composition	volume of the unit cell (measured)
Tb4GaSbS9 (Aea2, Z = 8, 293 K, diffraction)	2633 Å³, or 21.94 Å³ per atom
NiSn (NiAs type, P63/mmc, 4 atoms per cell)	74.53 Å³, or 18.63 Å³ per atom
Li2HfTeO6 (R3, hexagonal axes, Z = 3, powder XRD)	318.3 Å³, or 10.61 Å³ per atom
Fe3W3C (Fd-3m, Z = 16)	1363 Å³, or 12.17 Å³ per atom
VMo2S4 (C2/m, Z = 2, diffraction)	224.4 Å³, or 16.03 Å³ per atom
C16H16CuN4O8 (P-1, Z = 1, 293 K, diffraction)	424.4 Å³, or 9.43 Å³ per atom
NaSn5 (P-421m, Z = 2)	347.4 Å³, or 28.95 Å³ per atom
Hg (α, R-3m, 3 atoms per cell, hexagonal axes)	69.43 Å³, or 23.14 Å³ per atom